Calculated properties

According to GGA-PBEsol, the (10-10) surface of MgNi4Ga3 (R-3m) (3.6 Å film) has an electronic density of states near the Fermi level (within about 0.2 eV) of 0.561 states/eV per atom.
According to r2SCAN with HSE06's shift, a-Al₀.₄₃Y₀.₃₈Hf₀.₁₉Ox (remark: a learned potential made the glass) has a computed Tauc-plot optical bandgap of 5.806 eV and a n(633 nm) of 1.877.
According to DFT-LDA, a two-dimensional crystal of CrSeBr (P3m1) (1 layer) has a cleavage energy Ecl of 0.2 J m-2.
At the r2SCAN+rVV10 level, Ge₄SeS₃ (P1̄) shows a Ge-projected mean phonon frequency of 134 1/cm, a Se-projected mean phonon frequency of 140 1/cm and a S-projected mean phonon frequency of 227 1/cm.
According to r2SCAN+U, nickel vanadium oxide (NiV₂O₆) (C2/c) has a V/N of 13 Å³ per atom. In experiments on NiV2O6 (P-1), the volume is 10.88 Å³/atom (diffraction).
According to r²SCAN, Sc2Ni3Si5 (Ibam) has a G-modulus of 69.5 GPa, a Young's modulus of 181 GPa, a transverse contraction ratio of 0.30, a volumetric mass density of 4.87 g/cm^3, a bulk modulus −V(∂P/∂V) of 152 GPa and a universal elastic anisotropy index of 0.32.
According to GGA-PBEsol, MgCo5 (P-62m) (on the lattice of MgRh5) (remark: doubtful: a control may not isolate what it is meant to, or may not be quite as described) has a magnetic moment of 1.4 Bohr magnetons per atom.
According to r²SCAN, BaSc₂(P₂O₇)₂ (P1̄) has a wavenumber ν̃ of the most intense IR line of 932 1/cm, an IR intensity of the most intense mode of 2340 km/mol, a ΣI_IR of 18254 km/mol and a highest polar LO phonon frequency of 1271 1/cm.
At the HSE level, rubidium cadmium thorium sulfide (Rb₂CdThS₄) (P2/m) shows a computed lowest direct bandgap of 3.09 eV, a computed band gap including spin-orbit coupling of 2.86 eV and a computed Eg^dir (with SOC) of 3.09 eV.
At the r²SCAN level, the Fr-Pt-Tl compound FrPtTl (C2/m) shows a bare intraband plasma frequency ħω_p of 2.40 eV, a lowest of the three principal unscreened plasma energies of 1.93 eV, a solar-weighted absorptance of an optically thick sample of 57 %, a T_vis of a 10 nm film of 39 %, a width of the photon-energy range with hyperbolic dispersion of 0.00 eV and an avg. Im ε_inter for λ from 800 to 2500 nm of 16.
At the r2SCAN+rVV10 level, scandium bromide (ScBr₃) (R3̄) shows an ω_max of 325 1/cm, a highest longitudinal-optic mode frequency at the Brillouin zone centre of 325 1/cm, a DOS-weighted average phonon frequency ωav of 136 1/cm, a Debye temperature from the mean lattice vibrational frequency of 262 K, a largest gap in the phonon spectrum of 17 1/cm and an E_ZPE of 25.4 meV atom⁻¹.
At the r2SCAN+rVV10 shifted to the HSE06 gap level, lithium thallium neptunium selenide (LiTl₂NpSe₄) (P2/m) shows a refractive index in the long-wavelength limit of 3.72, an electronic contribution to the dielectric constant of 13.8, a refractive index n (λ = 589 nm) of 2.91, a birefringence in the long-wavelength limit of 1.114, a birefringence at 589 nm of 0.338 and a direct absorption edge (α = 1 μm⁻¹) of 0.67 eV.
According to r²SCAN, the Mg-In-Sn compound Mg₆InSn₅ (Immm) has a mean Bader effective charge QB of Mg of 1.46 e, a mean Bader effective charge QB of In of -1.16 e and a mean Bader effective charge QB of Sn of -1.52 e.
According to r2SCAN+rVV10, C₆H₁₀O₃ (C2/c) has a mean C Bader volume of 7.4 Å³, a mean H Bader volume of 5.5 Å³ and a mean O Bader volume of 15.9 Å³.
At the r2SCAN+rVV10 level, cesium lithium ruthenium chloride (Cs₂LiRuCl₆) (P3̄m1) (at 300 K) shows an a-axis phonon thermal conductivity κph of 0.84 W/m·K, a κ_lat (b axis) of 0.84 W/m·K and a κph ∥ c of 1.3 W/m·K.
According to r2SCAN + SOC, hole transport in rocksaline MgMoN₂ (remark: The undoped crystal's own electrons and holes change the coefficient by 10 μV/K or more up to 10¹⁸ per cm³ at 900 K, and the second set's often at heavier doping and lower temperature too. Those values hang on the gap, and on giving electrons and holes the same relaxation time. r2SCAN usually makes a gap too narrow. HSE06 gives these bands a gap of 1.24 eV) has a maximum S²σ/τ at 300 K of 3.2 ×10¹⁰ W/(m K² s), a maximum S²σ/τ at 600 K of 9.3 ×10¹⁰ W/(m K² s) and a maximum S²σ/τ at 900 K of 16 ×10¹⁰ W/(m K² s).